Reported measurements

AlMnCo2 (Fm-3m, 16 atoms per cell) by measurement -> unit-cell volume 190 Å³, or 11.88 Å³ per atom
CeRu4P12 (Im-3, Z = 2, X-ray diffraction) by measurement -> unit-cell volume 519.3 Å³, or 15.27 Å³ per atom
N2O5 (P63/mmc, 14 atoms per cell, 293 K) by measurement -> unit-cell volume 171.3 Å³, or 12.24 Å³ per atom
Cs2PdBr6 (K2PtCl6 type, Fm-3m, Z = 4) by measurement -> unit-cell volume 1205 Å³, or 33.46 Å³ per atom
Cs2GeCl6 (K2PtCl6 type, Fm-3m, Z = 4) by measurement -> unit-cell volume 1071 Å³, or 29.74 Å³ per atom
NpNi2Si2 (ThCr2Si2 type, I4/mmm, Z = 2) by measurement -> unit-cell volume 146.6 Å³, or 14.66 Å³ per atom
Mg3Cr2Si3O12 (garnet, cubic, Ia-3d, 160 atoms per cell, powder, X-ray diffraction) by measurement -> unit-cell volume 1559 Å³, or 9.75 Å³ per atom
SrHgPb (P63mc, Z = 2, cell quoted from ICSD entry 602710) by measurement -> unit-cell volume 176.6 Å³, or 29.43 Å³ per atom